Calculated properties

crystal, measured, functional, isotropically averaged linear thermal expansion coefficient (TEC) at 300 K [ppm/°C], Grüneisen constant γ at 300 K, constant-pressure heat capacity (Cp) at 300 K [J/(mol K)], S at 298.15 K [J/(mol K)]
rock salt sodium bromide (NaBr), "linear thermal expansion coefficient = 42.3 10⁻⁶/K (300 K), Grüneisen parameter = 1.72, heat capacity = 51.4 J/(mol K) (298.15 K, evaluated compilation), standard entropy = 86.82 J/(mol K) (single crystal, 298.15 K, low-temperature calorimetry)", PET-OMAD-S (machine-learned potential), 40.60, 1.655, 51.54, 86.74